Simulation summary

PbCrF₄ (No. 12) was studied in GGA-PBEsol, where its polycrystalline transverse sound velocity equals 1.833 km s⁻¹ and its θD from the mean sound velocity equals 244.8 K.

Within r2SCAN meta-GGA, Sr₆AgZn₅ (No. 65) is found to have an absorption cross section per particle volume (C_abs/V) for a small sphere immersed in water, 400 to 700 nm of 38 μm²/μm³ and an absorption cross section per particle volume (C_abs/V) for a small sphere immersed in water, 700 to 1350 nm of 7.0 μm²/μm³.

Within HSE06+D3, AlSiS (No. 166) (temperature: 300) is found to have a lattice thermal conductivity along the c axis at 300 K (BTE, HSE06) of 4.17 W/(m·K).

ZrSe₂ (No. 61) was studied in MACE-MPA-0 (machine-learned potential) (remark: without LO-TO splitting), where its highest-frequency Γ mode without LO–TO splitting equals 193 cm^-1.

Nᵢ in Sr₃BN₃ (No. 123) was studied in r2SCAN with HSE06 band edges, where its trap level Et − Ev (+1/0) equals 0.55 eV, its trap depth Ec − Et (+1/0) equals 0.77 eV, its trap level Et − Ev (0/-1) equals 0.74 eV and its trap depth Ec − Et (0/-1) equals 0.58 eV.

Sc₂HfP (No. 63) was studied in r2SCAN meta-GGA, where its mean Bader charge on scandium atoms equals 1.28 e, its mean Bader charge on hafnium atoms equals -0.39 e and its mean Bader charge on phosphorus atoms equals -2.18 e.

La₃Ga₃Al (No. 12) was studied in r2SCAN meta-GGA, where its shortest Ga–Ga distance equals 2.62 Å, its NN Ga–Al separation equals 2.64 Å and its NN La–Ga separation equals 3.19 Å.

Within GGA-PBEsol, CsTi₅₀ (No. 87) is found to have a ρ_calc of 4.85 g/cm^3, a formation energy ΔEcp relative to the most competing phases of 156 meV atom⁻¹ and an electronic density of states at the Fermi level N(EF) of 1.65 per eV per atom.

Within PBEsol+DMFT, Fe2Pd2Ni5 (C2/m) (+3% biaxial strain in the (010) plane, other dimensions held) is found to have a calculated energy band gap of 0.00 eV.

Within r2SCAN shifted to the HSE06 gap, AcBO₃ (No. 62) is found to have a RI at 589 nm (along a) of 1.78, a refractive index along the b axis at 589 nm of 1.84 and a refractive index n in the crystallographic c direction at λ = 589 nm of 1.84.

Within TPSS, rock-salt InAs (No. 225) is found to have a density of states within about 0.4 eV of the Fermi energy of 0.534 states/eV per atom.

Ru₅Al (No. 189) was studied in r2SCAN meta-GGA, where its product of resistivity and electron mean free path along the c direction equals 8.522 10⁻¹⁶ Ω m².

Within MACE-MPA-0 (machine-learned potential), V₃B₄ (No. 71) (+1.5% uniaxial strain along [001]) is found to have a mean atomic volume of 8.7 Å³/atom. When unstrained V3B4 (Immm) is measured, the volume is 8.62 Å³/atom (295 K, diffraction).

alpha-PtO₂ (No. 164) (at 600 K) was studied in r2SCAN+rVV10, where its lattice thermal conductivity equals 120 W/(m·K), its phonon thermal conductivity of the isotopically pure crystal equals 120 W/(m·K), its polycrystalline lattice thermal conductivity (100 nm grain size) equals 52 W/(m·K), its thermal diffusivity α (lattice only) equals 36 mm²/s, its heat capacity at constant volume (Cv) equals 3.30 MJ/(m³ K) and its heat-capacity-weighted anharmonic linewidth (% of frequency) equals 0.45.

V₆PtSi (No. 200) was studied in r2SCAN meta-GGA, where its L* value equals 85, its a* (CIELAB colour) equals 1, its b* value equals 4 and its CIELAB chroma C* equals 4.

YSc7 (Fm-3m) was studied in r2SCAN meta-GGA, where its electric field gradient Vzz at Y equals 0.20 ×10²¹ V/m² and its η of the EFG at Y equals 0.00.